DFT (r2SCAN) run on NaCuSe2 in Pnnm finished: EFG Vzz (Na) = 0.55 ×10²¹ V/m², sodium electric field gradient (EFG) asymmetry parameter = 0.81, Na quadrupolar coupling magnitude = 1.38 MHz, maximum sodium nuclear quadrupole resonance (NQR) frequency = 0.760 MHz, EFG Vzz (Cu) = -3.62 ×10²¹ V/m², copper electric field gradient (EFG) asymmetry parameter = 0.26
r2SCAN + SOC run on Na5CrBr8 in Cmmm finished: spin contribution to the magnetization = 0.09 T
DFT (r2SCAN) run on Ba2Mg3AlSn4 in No. 115 finished: EFG Vzz (Ba) = 1.84 ×10²¹ V/m², barium electric field gradient (EFG) asymmetry parameter = 0.72, Ba quadrupolar coupling magnitude = 10.5 MHz, maximum barium nuclear quadrupole resonance (NQR) frequency = 5.68 MHz, EFG Vzz (Al) = -0.70 ×10²¹ V/m², aluminum electric field gradient (EFG) asymmetry parameter = 0.00
DFT (PBEsol) run on SnNi2Se3(0001) in No. 164, film 10.1 angstroms in thickness finished: computed bandgap = 0.00 eV
HSE06 + SOC run on Ba2HfS4 in I4/mmm, holes finished: S (900 K, doping 1e+18 cm⁻³) = 786 μV K⁻¹, S (900 K, doping 1e+19 cm⁻³) = 588 μV K⁻¹, S (900 K, doping 1e+20 cm⁻³) = 391 μV K⁻¹, S (900 K, doping 1e+21 cm⁻³) = 203 μV K⁻¹
MACE-MPA-0 (machine-learned potential) run on TiPt6Pd in No. 123, +2% biaxial strain parallel to (001) finished: softest optical mode frequency at q = 0 (negative if unstable) = 79.49 1/cm
DFT (r2SCAN) run on RbAlO2 in Fd-3m finished: cell volume per atom = 16.2 A^3/atom; vs measured: volume 15.47 Å³/atom (diffraction)
DFT (r2SCAN) run on MgIn12Ga6 in R-3 finished: Ga quadrupolar coupling magnitude = 8.01 MHz, maximum gallium nuclear quadrupole resonance (NQR) frequency = 4.23 MHz
MS1 run on Fe2Si in No. 164, +0.5% biaxial strain parallel to (0001) (remark: doubtful) finished: D(E) averaged from about 0.2 eV below to about 0.2 eV above EF = 0.255 states/eV per atom, spin polarization ratio near the Fermi energy = 96.58 %, maximum local spin moment = 2.665 μ_B
DFT (r2SCAN) run on MgNi2Pd5(112) in No. 123 finished: work function = 4.61 eV
optB86b-vdW run on Ti3Rh5 in P4/mmm finished: D(E) averaged from about 0.2 eV below to about 0.2 eV above EF = 0.869 states/eV per atom
DFT (r2SCAN) run on AuHfN in No. 59 finished: single-crystal elastic constant C11 = 211 GPa, single-crystal elastic constant C12 = 198 GPa, single-crystal elastic constant C13 = 87.1 GPa, single-crystal elastic constant C22 = 266 GPa, single-crystal elastic constant C23 = 114 GPa, single-crystal elastic constant C33 = 149 GPa
DFT (r2SCAN) run on V3Cr8Al in No. 156 finished: cell volume per atom = 12.4 A^3/atom
r2SCAN+rVV10 run on BaAg2SnSe4 in I222 finished: computed bandgap = 0.38 eV; vs measured: band gap 1.42 eV (298 K, diffuse reflectance)
DFT (r2SCAN) run on Rb2Pt3S4 in Fmmm, neutral S interstitial, 36-atom cell, from the pure elements finished: E_form = 0.48 eV
r2SCAN+U run on AgCuInF6 in No. 15 finished: cell volume per atom = 14.6 A^3/atom
r2SCAN+rVV10 run on LaY2Sb in No. 63, Sb-121 Mossbauer data finished: Sb Mössbauer isomer shift with respect to InSb = 1.76 mm/s
r2SCAN+rVV10 run on hexagonal K3Bi(10-11) in No. 194 finished: E_surf = 0.29 J/m^2
TPSS run on W2Au in I4/mmm finished: computed bandgap = 0.00 eV
r2SCAN+rVV10 run on Fm-3m Pd(100) on Fm-3m PbS(100) finished: minimum distance across the interface d_min = 2.33 Å
HSE12s run on Ni2CuAl(110) in No. 47, film 4.1 angstroms in thickness finished: computed bandgap = 0.00 eV
DFT (r2SCAN) run on NbCoRhZn in No. 216 finished: reflectivity (450 nm) = 57 %, reflectivity (550 nm) = 55 %, reflectivity (633 nm) = 53 %, reflectivity (650 nm) = 53 %
DFT (r2SCAN) run on La2Mn2C3 in C2/m finished: La 5d PDOS at EF (states/eV/La atom) = 0.36, La 4f PDOS at EF (states/eV/La atom) = 0.082, Mn 3d PDOS at EF (states/eV/Mn atom) = 0.75, C 2p PDOS at EF (states/eV/C atom) = 0.17
DFT (r2SCAN) run on Tm3Ru2Ge3 in No. 63 finished: single-crystal elastic constant C44 = 64.4 GPa, single-crystal elastic constant C55 = 62.1 GPa, single-crystal elastic constant C66 = 76.5 GPa
DFT (r2SCAN) run on AgVOF4 in P21/c, (001) surface, ending in F over O finished: E_surf = 0.20 J/m^2
DFT (r2SCAN) run on CaTaPd6 in P4/mmm finished: DOS at EF with SOC = 0.25 per eV per atom
r2SCAN+rVV10 run on ordered Cs0.5K1.5AgAs in No. 6 finished: electron effective mass mn* (density of states) = 0.37 m_0, electron effective density of states (Nc) at 300 K = 5.6e+18 cm^-3, energy difference between the first and second conduction bands = 0.42 eV, hole eff. mass = 5.1 m_0, m*_DOS,h = 11 m_0, Nv at 300 K = 9.8e+20 cm^-3
DFT (r2SCAN) run on Pd3V2S8 in No. 55 finished: EFG Vzz (V) = -4.20 ×10²¹ V/m², vanadium electric field gradient (EFG) asymmetry parameter = 0.64, V quadrupolar coupling magnitude = 5.28 MHz, maximum vanadium nuclear quadrupole resonance (NQR) frequency = 1.08 MHz
hybrid DFT (HSE06) run on BaAgSbSe3 in No. 11 finished: computed bandgap = 1.30 eV
DFT (r2SCAN) run on YBiO3 in Pnma finished: electron effective mass mn* (density of states) = 0.98 m_0, electron effective density of states (Nc) at 300 K = 2.4e+19 cm^-3, energy difference between the first and second conduction bands = 0.74 eV, hole eff. mass = 1.6 m_0, m*_DOS,h = 1.6 m_0, Nv at 300 K = 4.9e+19 cm^-3
DFT (r2SCAN) run on La2FeAuC in P4/mmm finished: La 5d orbital occupancy per atom = 2.1, centre of gravity of the occupied La 5d states with respect to the Fermi energy = -2.38 eV, La 4f orbital occupancy per atom = 0.2, centre of gravity of the occupied La 4f states with respect to the Fermi energy = -2.05 eV, Fe 3d orbital occupancy per atom = 6.6, centre of gravity of the occupied Fe 3d states with respect to the Fermi energy = -2.31 eV
HISS run on Ba2Cd4InSi3 in No. 115, in the unit cell of Ba2Ag4InSi3 finished: computed bandgap = 0.00 eV